HSE06 gives FeSeO (space group P21/c) (pressurized to 5 GPa) a calculated minimum direct band gap of 2.996 eV.
HSE06 gives AlBNP (space group P3m1) (biaxial ε_∥ = -0.75%, (0001) plane) a calculated minimum direct band gap of 2.301 eV.
r²SCAN+D3(BJ) predicts that Ga4PAs2Sb (space group Pmm2) has a calculated minimum direct band gap of 0.689 eV.
PBEsol gives K4H2ClBr (space group P2/m) (biaxial ε_∥ = +1.5%, (001) plane) a calculated minimum direct band gap of 3.578 eV.
HSE06 gives Na2CaSnSTe3 (space group Cm) (under biaxial strain of +3% in the (100) plane, other dimensions fixed) a calculated minimum direct band gap of 1.820 eV.
TASK predicts that BaMgTe2 (space group R3m) has a calculated minimum direct band gap of 3.289 eV.
r²SCAN+D3(BJ) predicts that Cs2PdSe2 (space group Immm) has a calculated minimum direct band gap of 1.514 eV.
SCAN gives ScCsSe2O8 (space group P-3m1) a calculated minimum direct band gap of 4.511 eV.
When NbReS4 (alloy, P-6m2) is measured, the optical gap is 1.03 eV (1 layer, FTIR absorption onset). HSE06+D3(BJ) gives an ultrathin sheet of NbReS4 (space group P-1) (1-layer) (remark: doubtful) a calculated minimum direct band gap of 0.800 eV.
rVV10 predicts that C2H5F6N2Bi (space group P21/c) (with the lattice vectors of C2H5F6N2Sb) has a calculated minimum direct band gap of 2.439 eV.
HSE06 predicts that Na2LiSbSe4 (space group I-4) has a calculated minimum direct band gap of 2.483 eV.
When GaN (F-43m) is measured, the band gap is 3.3 eV (zincblende, low temperature). DD-r²SCANH+SOC gives zinc-blende GaN (space group F-43m) a calculated minimum direct band gap of 3.469 eV.